Computed values

* T2-B2SiW5: a learned potential, quasi-harmonic to first order, at constant pressure, on a structure that the potential relaxed and DFT didn't heat capacity at constant pressure at 300 K by a learned potential 169.6 J/(mol K)
* VNiP (space group P-62m): a learned potential, quasi-harmonic to first order, at constant pressure, on a structure that the potential relaxed and DFT didn't heat capacity at constant pressure at 300 K by a learned potential 66.0 J/(mol K)
* orthorhombic lithium indium sulfide (LiInS2) (space group Pmc2_1, No. 26): PET-OMAD, quasi-harmonic to first order, at constant pressure (on a structure that the potential relaxed and DFT didn't) heat capacity at constant pressure at 300 K by a learned potential 89.2 J/(mol K); vs lab value: LiInS2 (orthorhombic wurtzite-type (beta-NaFeO2 type), Pna21): heat capacity 92.92 J/(mol K) (300 K, calorimetry with Al2O3 reference)
* La3VSb5 (space group P63/mcm): a learned potential, quasi-harmonic to first order, at constant pressure, on a structure that the potential relaxed and DFT didn't heat capacity at constant pressure at 300 K by a learned potential 225.0 J/(mol K)
* cubic La4Te3 (space group I-43d, No. 220): a learned potential, quasi-harmonic to first order, at constant pressure, on a structure that the potential relaxed and DFT didn't heat capacity at constant pressure at 300 K by a learned potential 173.6 J/(mol K)
* rhombohedral C5Lu3Nb2 (space group R-3m, No. 166): a learned potential, quasi-harmonic to first order, at constant pressure, on a structure that the potential relaxed and DFT didn't heat capacity at constant pressure at 300 K by a learned potential 199 J/(mol K)
* cubic PdSnY (space group F-43m, No. 216): a learned potential, quasi-harmonic to first order, at constant pressure, on a structure that the potential relaxed and DFT didn't heat capacity at constant pressure at 300 K by a learned potential 74.1 J/(mol K)
* hexagonal AlB2Ti2 (space group P-6m2, No. 187): PET-MAD, quasi-harmonic to first order, at constant pressure (on a structure that the potential relaxed and DFT didn't) heat capacity at constant pressure at 300 K by a learned potential 92.5 J/(mol K)
* orthorhombic F2NbO4Sb (space group Ima2, No. 46): PET-OMAD, quasi-harmonic to first order, at constant pressure (on a structure that the potential relaxed and DFT didn't) heat capacity at constant pressure at 300 K by a learned potential 154.4 J/(mol K)
* monoclinic aluminium tantalate (AlTaO4) (space group C2/m, No. 12): PET-OMAD, quasi-harmonic to first order, at constant pressure (on a structure that the potential relaxed and DFT didn't) heat capacity at constant pressure at 300 K by a learned potential 107.4 J/(mol K); vs lab value: heat capacity 97.08 J/(mol K) (polycrystal, 273 K, DSC)
* cubic Au3Ba4 (space group I-43d, No. 220): a learned potential, quasi-harmonic to first order, at constant pressure, on a structure that the potential relaxed and DFT didn't heat capacity at constant pressure at 300 K by a learned potential 177.1 J/(mol K)
* orthorhombic B6Be2Lu (space group Immm, No. 71): a learned potential, quasi-harmonic to first order, at constant pressure, on a structure that the potential relaxed and DFT didn't heat capacity at constant pressure at 300 K by a learned potential 141.3 J/(mol K)
* cubic Cu3La3Sb4 (space group I-43d, No. 220): PET-MAD, quasi-harmonic to first order, at constant pressure (on a structure that the potential relaxed and DFT didn't) heat capacity at constant pressure at 300 K by a learned potential 249 J/(mol K)
* Nb2MoAl (space group Fm-3m): PET-OMAD, quasi-harmonic to first order, at constant pressure (on a structure that the potential relaxed and DFT didn't) heat capacity at constant pressure at 300 K by a learned potential 94.4 J/(mol K)
* hexagonal Hf2Ir3NZr3 (space group P6_3/mcm, No. 193): a learned potential, quasi-harmonic to first order, at constant pressure, on a structure that the potential relaxed and DFT didn't heat capacity at constant pressure at 300 K by a learned potential 211.5 J/(mol K)
* tetragonal CaSi2Zn2 (space group I4/mmm, No. 139): PET-OMAD, quasi-harmonic to first order, at constant pressure, on a structure that the potential relaxed and DFT didn't heat capacity at constant pressure at 300 K by a learned potential 119.0 J/(mol K)
* Zr5Sb3P (space group P63/mcm): a learned potential, quasi-harmonic to first order, at constant pressure, on a structure that the potential relaxed and DFT didn't heat capacity at constant pressure at 300 K by a learned potential 214.2 J/(mol K)
* orthorhombic yttrium monocarbide (YC) (space group Pnma, No. 62): a learned potential, quasi-harmonic to first order, at constant pressure, on a structure that the potential relaxed and DFT didn't heat capacity at constant pressure at 300 K by a learned potential 41.8 J/(mol K)